Calculated properties

crystal & space group & case & measured & theory & remark & top zone-centre optical mode [cm^-1] \\
\hline
Cl₆K₂Nb & No. 128 & - & - & r²SCAN+rVV10 & without LO-TO splitting & 340 \\
Sb4Se4TeS & P2/m & -0.5% biaxial strain in the (001) plane & - & r²SCAN+D3(BJ) & without LO-TO splitting & 211 \\
Cd₃SSe₄Zn₂ & No. 44 & +1.5% biaxial (001) strain at constant perpendicular cell length & - & Stillinger-Weber (force field) & without LO-TO splitting & 358 \\
C₄H₃OsO₄P & No. 9 & - & - & rVV10 & without LO-TO splitting & 2454 \\
Au2MgSiO4 & C2/m & - & - & MACE-MPA-0+D3(BJ) (machine-learned potential) & without LO-TO splitting & 650 \\
zinc-blende InP & F-43m & - & highest zone-centre phonon = 305 cm⁻¹ (zinc blende, single crystal, 300 K, Raman scattering) & B3LYP & without LO-TO splitting & 288 \\
O₂Si & No. 72 & at p = 6 GPa & O2Si (rutile (stishovite), P42/mnm) at ambient pressure: highest zone-centre phonon = 967 cm⁻¹ (Raman scattering) & r²SCAN+D3(BJ) & without LO-TO splitting & 1073 \\
O₂₅P₆Sr₁₀ & No. 143 & - & - & r2SCAN & has imaginary modes; without LO-TO splitting & 1108 \\